{"formula": "C18H14BrN", "sg": "P1", "xc": "r²SCAN+rVV10", "volume [Å³/atom]": 10.4}
{"formula": "Al2C", "sg": "P21/c", "xc": "r2SCAN", "volume [Å³/atom]": 12.9}
{"formula": "Li3In2", "sg": "R-3m", "case": "-1% (0001) biaxial strain", "xc": "PBEsol", "volume [Å³/atom]": 18.1, "expt.": "unstrained Li3In2 (R-3m): volume 19.18 Å³/atom (diffraction)"}
{"formula": "TiNbC", "sg": "R3m", "xc": "PET-OMAD-S (machine-learned potential)", "volume [Å³/atom]": 13.4}
{"formula": "Cu2GeTe3", "sg": "Imm2", "xc": "LDA", "volume [Å³/atom]": 26.0}
{"formula": "Pt7Pd2", "sg": "P-62m", "xc": "PET-OMat-S (machine-learned potential)", "volume [Å³/atom]": 15.7}
{"formula": "Tl5S2I", "sg": "I4/mcm", "xc": "r²SCAN+rVV10", "volume [Å³/atom]": 30.5}
{"formula": "YInAl2N4", "sg": "I-4", "xc": "r2SCAN", "volume [Å³/atom]": 13.2}
{"formula": "RbCd5", "sg": "P6/mmm", "xc": "BEEF-vdW", "volume [Å³/atom]": 31.0}
{"formula": "Zn2TeF8", "sg": "C2/m", "xc": "r2SCAN", "volume [Å³/atom]": 13.1}
{"formula": "Tb4MgIr", "sg": "F-43m", "xc": "r2SCAN", "volume [Å³/atom]": 27.0}
{"formula": "Sr2Pt4GaGe3", "sg": "P-4m2", "xc": "r2SCAN", "volume [Å³/atom]": 19.7}
{"formula": "MgAlBO4", "sg": "Pnma", "xc": "r2SCAN", "volume [Å³/atom]": 8.7, "expt.": "volume 8.66 Å³/atom (diffraction)"}
{"formula": "C30H38S12", "sg": "P-1", "xc": "r²SCAN+rVV10", "volume [Å³/atom]": 10.5, "expt.": "volume 11.32 Å³/atom (294 K, diffraction)"}
{"formula": "Ti3MoFe2", "sg": "P4/mmm", "xc": "r2SCAN", "volume [Å³/atom]": 13.8}
{"formula": "Hf2ZrS6", "sg": "Cm", "xc": "r2SCAN", "volume [Å³/atom]": 22.8}
{"formula": "Sr3CaAu6Ag2", "sg": "F222", "case": "P = 0.5 GPa", "xc": "r2SCAN", "volume [Å³/atom]": 24.7}
{"formula": "ZrNiAl-type LaPdSn", "xc": "r2SCAN", "volume [Å³/atom]": 24.0}
{"formula": "LuWF6", "sg": "Fm-3m", "xc": "r2SCAN", "volume [Å³/atom]": 18.1}
{"formula": "GeTaS4", "sg": "I-42m", "xc": "r²SCAN+rVV10", "volume [Å³/atom]": 24.3}
{"formula": "ZnSc2S4", "sg": "Imma", "xc": "r2SCAN", "volume [Å³/atom]": 19.9}
{"formula": "NaAuTe", "sg": "F-43m", "xc": "HSEsol", "volume [Å³/atom]": 24.1, "expt.": "NaAuTe (P63/mmc): volume 25.54 Å³/atom (diffraction)"}
{"formula": "C14H22Cl2Cu2N4O2", "sg": "P-1", "case": "P = 2 GPa", "xc": "rVV10", "volume [Å³/atom]": 8.5, "expt.": "C14H22Cl2Cu2N4O2 (P-1) at ambient pressure: volume 9.98 Å³/atom (293 K, diffraction)"}
{"formula": "CaZnAl", "sg": "Imm2", "xc": "r2SCAN", "volume [Å³/atom]": 21.6}